Calculated properties

| compound | space group | functional | remark | result | observed |
|---|---|---|---|---|---|
| trigonal U2CN2 | No. 164 | r2SCAN | - | V/N 13.9 Å^3/atom | - |
| zinc-blende cadmium(II) sulfide | No. 216 | HSE06+D3 | - | calculated minimum vertical gap between the valence and conduction bands 2.20 eV; density 4.90 g/cm³; energy relative to the most stable decomposition products -378 meV per atom | band gap = 2.4 eV (zincblende, 300 K, direct), density = 4.82 g/cm³ (cubic) |
| orthorhombic Na3Ca(SO4)2F | No. 42 | PBEsol | - | V/N 13.2 Å^3/atom | - |
| HfTaB4 | P6/mmm | r2SCAN | - | total magnetic moment per atom 0.00 μ_B/atom | - |
| rock-salt calcium sulphide | - | PBE0@PBE | - | calculated band gap 4.18 eV | band gap = 4.43 eV (roughly, an indirect gap between Γ and X, at an unstated temperature) |
| Hg3Te2I2 | I213 | HSE06+D3 | - | E_f -0.29 eV atom⁻¹ | - |
| trigonal gallium(II) selenide | No. 164 | r2SCAN | - | ε_elec from r2SCAN 6.83 | GaSe (phase not stated): electronic permittivity = 6.55 |
| RhCuAl | F-43m | PBEsol | without LO-TO splitting | top zone-centre optical mode 285 1/cm | - |